| formula | space group | system | theory | theoretical VBM–CBM gap [eV] | lab value |
|---|---|---|---|---|---|
| PtZrSe4 | P-3m1 | - | HSE06 | 0.36 | - |
| SrPd2P2 | I4/mmm | - | PBEsol | 0.00 | band gap = 0 eV (ThCr2Si2 type, a metal, no gap) |
| LiPbGaF6 | P-31c | - | PBE0 | 7.22 | - |
| IrPS | Pca21 | - | HSE06 | 2.57 | - |
| NaAu (sodium auride) | Fd-3m | on the lattice of NaIn | LDA | 0.00 | - |
| AlCu | R-3m | on the lattice of PtCu | PBEsol | 0.00 | unstrained AlCu (body-centered orthorhombic): band gap = 0 eV (metallic, no gap) |
| CaCN2 (calcium cyanamide) | R-3m | - | AM05 | 3.68 | - |
| In2W2O7 | P-1 | - | HSE06 | 1.68 | - |
| Cs2SnF6 (cesium hexafluorostannate) | P-3m1 | - | HSE06 | 8.00 | - |
| Bi2TeO6 | P21/c | - | DD-RSH-CAM with spin-orbit coupling | 3.69 | - |
| Li2PNbS6 | R3 | - | GW (G0W0 from PBE) | 1.79 | - |
| Hf2V3N5 | R-3m | +1.6% biaxial strain in the (0001) plane, other dimensions held | PBEsol | 0.00 | - |
| Y5Ru4C8I2 | C2/m | - | PBE | 0.00 | - |
| CsTl2TaS4 | P-42c | - | HSE06 | 3.21 | - |
| BaSi | Cmcm | at 0.5 GPa | PBEsol | 0.00 | - |
| Ca(OH)2 (slaked lime) | Fdd2 | - | r²SCAN+rVV10 | 5.31 | - |
| Hf2TiSnS8 | Pm | - | PBE+D3(BJ) | 0.21 | - |
| Th2AsO5F | P-1 | - | HSE06 | 5.38 | - |
| Na3Mn4Pd8O24 | C2/m | - | r²SCAN+U | 0.58 | - |
| KBiS2 | P21/c | - | G0W0 with spin-orbit coupling | 2.02 | KBiS2 (R-3m): band gap = 1.55 eV (powder, diffuse reflectance) |
| Ba3Ta2O8 | R-3m | - | an optimally tuned hybrid with spin-orbit coupling | 7.02 | - |
| ordered Sc0.6Ga0.2Al0.2N | I4mm | -1.5% biaxial strain in the (001) plane | PBEsol | 0.18 | - |
| SrAlGeH | P3m1 | - | HSE06@PBE | 1.12 | - |
| LiAgC2 | P-6m2 | - | HSE06 | 2.16 | - |